[an estimate of Ce³⁺'s light (PBEsol ΔSCF and a learned potential's force constants, scaled to measurement)] LaMgAlSiN4 [I-4]: estimated energy of Ce³⁺'s 5d-4f emission = 2.40 eV
[an estimate of Ce³⁺'s light (r²SCAN+U ΔSCF and a learned potential's force constants, scaled to measurement)] calcium yttrium beryllium oxide CaY2BeO5 [P2_1/c]: estimated energy of Ce³⁺'s 5d-4f emission = 2.36 eV